Task: estimate the GGA-PBE result for Cd4Hg2STe5 (space group P3m1) (remark: doubtful).
Answer: G_VRH 11.32 GPa, Young's modulus (Voigt–Reuss–Hill average) 30.73 GPa, elastic stiffness constant C11 52.80 GPa, elastic stiffness constant C12 30.56 GPa, elastic stiffness constant C13 23.73 GPa and elastic stiffness constant C33 63.08 GPa

Q: What does HSE give for K2AuNbO4 (space group Amm2)?
A: The calculated min. direct gap is 3.15 eV.

Q: What does r²SCAN+U give for BaVO3 (space group Cmc21) (remark: the magnetic order is undecided)?
A: The total magnetic moment per atom is 0.20 Bohr magnetons per atom.

Q: What does GGA-PBE give for Cs6NaSbTe (space group P-6)?
A: The cell volume per atom is 61.7 Å³/atom.

Task: estimate the r²SCAN result for GdF3 (space group P63/m).
Answer: cell volume per atom 14.1 Å³/atom

Q: What does r²SCAN with independent particles and r²SCAN's gap, where absorption reaches 1 per μm give for Ag2MgGeS4 (space group I-4)?
A: The E(α = 1 μm⁻¹) is 1.86 eV.

Q: What does HSE03 give for Sb2Te3 (space group R-3m)?
A: The calculated energy gap is 0.00 eV.
In experiments on Sb2Te3 (R-3m), the band gap is 0.28 eV.

Task: estimate the r²SCAN result for Cs2AgReCl6 (space group Fm-3m).
Answer: max. atomic moment 1.28 Bohr magnetons, saturation magnetisation μ_0M_s 0.00 T and energy gain of the FM state over the most stable alternative spin configuration -2 meV per magnetic atom

Task: estimate the r²SCAN result for CaGaGe (space group P63/mmc).
Answer: volumetric mass density 4.56 g/cm³, E_hull (compound itself excluded from the hull) -22 meV atom⁻¹, cohesive energy of the solid 3.55 eV atom⁻¹ and N(E_F) 0.24 per eV per atom

Q: What does r²SCAN+rVV10 give for Rb2ReI2Br4 (space group I4/m)?
A: The volumetric mass density is 4.98 g/cm³, the E_hull (compound itself excluded from the hull) is 9 meV atom⁻¹ and the cohesive energy of the solid is 3.14 eV atom⁻¹.

Q: What does r²SCAN give for Pd5InSe (space group P4/mmm)?
A: The total magnetic moment per atom is 0.00 Bohr magnetons per atom.

Q: What does r²SCAN give for MgFeInS4 (space group Imma)?
A: The calculated energy gap is 0.84 eV.

Q: What does r²SCAN give for AgYF4 (space group P3)?
A: The total magnetic moment per atom is 0.00 Bohr magnetons per atom.

Task: estimate the r²SCAN, from the optical spectrum result for CsRaSn4 (space group F-43m).
Answer: Drude plasma energy ħω_p 5.55 eV

Task: estimate the r²SCAN+rVV10 result for Ba3Cd2Sb4 (space group C2/m).
Answer: volumetric mass density 5.96 g/cm³, E_hull (compound itself excluded from the hull) -11 meV atom⁻¹, cohesive energy of the solid 3.24 eV atom⁻¹ and N(E_F) 0.11 per eV per atom

Task: estimate the PBEsol, Reuss's bound at 300 K result for ZrMoC2 (space group P63/mmc).
Answer: PBEsol Reuss bulk modulus K_R at 300 K 294 GPa